First-principles data

r2SCAN run on Mg3Sc2TaN6 (C2/m) finished: shortest Ta–N distance = 2.10 Å, shortest Sc–N distance = 2.20 Å, shortest Mg–N distance = 2.21 Å
r2SCAN run on NiSiTa₄ (P4/mcc, No. 124) (remark: metallic, and in good metals electrons carry most of the heat) finished: B/G = 1.70, speed of sound (longitudinal) = 5.35 km/s, transverse acoustic velocity = 3.07 km/s, average speed of sound = 3.41 km/s, θ_Debye = 405 K, κ_min = 1.0 W/m-K
r²SCAN+rVV10 shifted to the HSE06 gap run on C₁₈H₁₈N₄O₈S₂Zn (P1̄, No. 2) finished: energy at which direct absorption first reaches 1 per micrometre = 3.58 eV, computed blueshift of the absorption onset from the bandgap = 0.06 eV, energy at which direct absorption first reaches 10 per micrometre = 3.63 eV, direct optical absorption coefficient α at λ = 589 nm = 0.00 per μm, photovoltaic efficiency limit of a 0.5 μm film from direct optical transitions = 0.9 %
r2SCAN run on FSeSr (Immm, No. 71) finished: average volume per atom = 22.2 A^3/atom
PBEsol+D3 run on CO2 (P42/mnm), at 1.5 GPa (remark: without LO-TO splitting) finished: highest phonon wavenumber at q = 0 (without LO–TO splitting) = 2365 cm⁻¹ [expt.: CO2 (alpha-CO2 (cubic), Pa-3): highest zone-centre phonon 2344 cm⁻¹ (film, 65 K, infrared transmission spectroscopy)]
r2SCAN run on GeO₂/Ge(001) heterojunction with Ga replacing an interfacial Ge atom, impurity sheet density 1.55×10¹⁴ cm⁻² (remark: energies inside the insulator are largely the cost of charging the slab; an idealized interface; this method failed its lab check) finished: energy on the substitutional site in the interior of Ge relative to the main interface site = 0.26 eV, substitutional dopant energy in the sixth germanium atomic layer from the interface, referenced to the primary interface site = 0.22 eV, site energy when replacing a host atom in the third germanium atomic layer, with the main interface site taken as zero = 0.22 eV, relative energy when substituting for Ge in the first Ge atomic layer (main interface site = 0) = 0.00 eV, energy at the Ge site in bulk GeO₂ relative to the main interface site = 1.60 eV
r2SCAN run on CaO₂ (calcium peroxide) (C2/c, No. 15) finished: vibrational contribution to the free energy at 50 K = 63 meV per atom, vibrational contribution to the free energy at 100 K = 62 meV per atom, vibrational contribution to the free energy at 200 K = 54 meV per atom, vibrational contribution to the free energy at 298 K = 38 meV per atom, vibrational contribution to the free energy at 600 K = -49 meV per atom, vibrational contribution to the free energy at 1000 K = -219 meV per atom
HSE06 run on ScZrCoSi2 (C2/m) finished: computed band gap = 0.00 eV
r2SCAN run on Cu₂NbO₈SmSr₂ (I4/mcm, No. 140) finished: bulk modulus B0 = 145 GPa
r2SCAN run on Hf3ZrRu4 (Pmmm) finished: shortest Hf–Ru distance = 2.79 Å, shortest Zr–Ru distance = 2.80 Å
r2SCAN run on HfIn₃Pd₄ (I4/mmm, No. 139) finished: average Bader charge of Hf = 1.76 e, average Bader charge of Pd = -0.82 e, average Bader charge of In = 0.51 e
r²SCAN+rVV10 with HSE06 band edges run on LaGa₂ (101̄1) contact to SiB₃ (010) (remark: this method failed a lab check: a barrier's change between two metals on one substrate) finished: Schottky barrier to the conduction band = 0.75 eV, Schottky barrier to the valence band = 1.44 eV
r²SCAN+rVV10 shifted to the HSE06 gap run on KTlS4 (P1) finished: computed blueshift of the absorption onset from the bandgap = 0.08 eV, direct optical absorption coefficient α at λ = 589 nm = 8.6 per μm, photovoltaic efficiency limit of a 0.5 μm film from direct optical transitions = 28.8 %
r2SCAN run on Cu₄Si₄Ti₃ (Immm, No. 71) finished: enthalpy of formation = -0.46 eV per atom
r2SCAN run on Cu₂Na₂S₄Sn (C2/m, No. 12) finished: computed band gap = 0.00 eV
r²SCAN+rVV10 run on Cs₃DyLa₂Te₆ (C2/m, No. 12) finished: hole effective mass along the a axis = 0.53 m0, hole effective mass along the b axis = 0.54 m0, hole effective mass perpendicular to the ab plane = 3.0 m0